Calculations on ScTaO4 (C2/c, #15) with DFT (r2SCAN) yield a calculated energy gap of 4.27 eV.
Calculations on ordered CoAs0.5P0.5 (Pmc21, #26) with hybrid DFT (HSE06) yield a calculated energy gap of 0.00 eV.
With PBEsol+DMFT, we obtain for Ti2CS (R3m, #160) a calculated energy gap of 0.00 eV. Experiment gives Ti2CS (MAX phase, P63/mmc) a band gap of 0 eV (a metal, no gap).
Calculations on V6PdPt (Pm-3, #200) (superlattice with a 1 + 1 repeat) with HSE12 yield a calculated energy gap of 0.00 eV.
Calculations on the (100) surface of CsRbPdSe2 (Imm2) (11.5 Å film) with hybrid DFT (HSE06) yield a calculated energy gap of 0.55 eV.
With hybrid DFT (HSE06), we obtain for MnV2Te6 (C2/m, #12) a calculated energy gap of 0.00 eV.
With r2SCANh, we obtain for rock-salt SrTe (Fm-3m) a calculated energy gap of 2.66 eV. In the lab, it shows a smallest direct gap of 3.6 eV (optical spectroscopy).
With hybrid DFT (HSE06), we obtain for EuO (Fm-3m, #225) a calculated energy gap of 0.00 eV. Measurements on it find an optical gap of 1.12 eV (rock salt, 4f-5d absorption edge).
With HSE03, we obtain for rock-salt TiC (Fm-3m) a calculated energy gap of 0.00 eV.
With hybrid DFT (HSE06), we obtain for SO3 (Pnna, #52) a calculated energy gap of 4.53 eV.
Calculations on AlRhO3 (P63/mmc, #194) with hybrid DFT (HSE06) yield a calculated energy gap of 3.85 eV.
Calculations on CuNb3O8 (P21/c) with hybrid DFT (HSE06) yield a calculated energy gap of 1.78 eV. Experiment gives it a band gap of 1.27 eV (powder, optical absorption edge).
Calculations on hexagonal Gd2O3 (P-3m1) with hybrid DFT (HSE06) yield a calculated energy gap of 5.60 eV. In the lab, Gd2O3 (Ia-3) shows a band gap of 5.6 eV.
Calculations on NiZr3S6 (P-31c) with hybrid DFT (HSE06) yield a calculated energy gap of 0.00 eV.
With LMBJ, we obtain for wurtzite InSb a calculated energy gap of 0.28 eV. As measured, InSb (sphalerite, F-43m) has a band gap of 0.18 eV (at Γ).
Calculations on RbNa2P (Pmmn, #59) with hybrid DFT (HSE06) yield a calculated energy gap of 0.86 eV.
With DFT (r2SCAN), we obtain for HfV2Co (Pmma) a calculated energy gap of 0.00 eV.
With hybrid DFT (HSE06), we obtain for YCuSe2 (P2/m, #10) a calculated energy gap of 1.64 eV.
Calculations on a randomly mixed alloy of Ag0.733Cu0.267AlO2 (R-3m, #166) with hybrid DFT (HSE06) yield a calculated energy gap of 2.87 eV.
With hybrid DFT (HSE06), we obtain for ordered CdS0.25Se0.5Te0.25 (I-42m, #121) a calculated energy gap of 1.51 eV.
With hybrid DFT (HSE06), we obtain for a randomly mixed alloy of (Sc0.25In0.75)2Ge2O7 (C2/m, #12) a calculated energy gap of 4.28 eV.
With DFT (r2SCAN), we obtain for Tl3BeF5 (I4/mcm, #140) a calculated energy gap of 3.86 eV.
Calculations on Hg2GeSiAs4 (I-4) with GW (G0W0 from HSE06) yield a calculated energy gap of 0.11 eV.
Calculations on Be35ReO36 (Cm, #8) with hybrid DFT (HSE06) yield a calculated energy gap of 2.13 eV.
Calculations on marcasite-type OsP2 (Pnnm, #58) (structure relaxed at the r²SCAN level) with an optimally tuned hybrid with spin-orbit coupling yield a calculated energy gap of 1.06 eV. Experiment gives it a band gap of 1.2 eV (C18).
With MS0, we obtain for Sc2SSe2 (Immm) (+3% biaxial strain in the (001) plane) a calculated energy gap of 1.27 eV.
With DFT-LDA, we obtain for ScNi4Ag (F-43m) a calculated energy gap of 0.00 eV.
With DFT (r2SCAN), we obtain for Nb10CuAg (Cmmm) (2 + 2 superlattice) a calculated energy gap of 0.00 eV.
With DFT (r2SCAN), we obtain for CoPd2CuGe2 (Pmn21, #31) a calculated energy gap of 0.00 eV.
With GW (G0W0 from PBE), we obtain for BaPbTe2 (R-3m, #166) a calculated energy gap of 2.19 eV.
With PBE0, we obtain for Ba2In2Se5 (Pbca) (on the r2SCAN+rVV10 structure) a calculated energy gap of 3.02 eV.
Calculations on Ag4VWO8 (F-43m, #216) with DFT (r2SCAN) yield a calculated energy gap of 0.00 eV.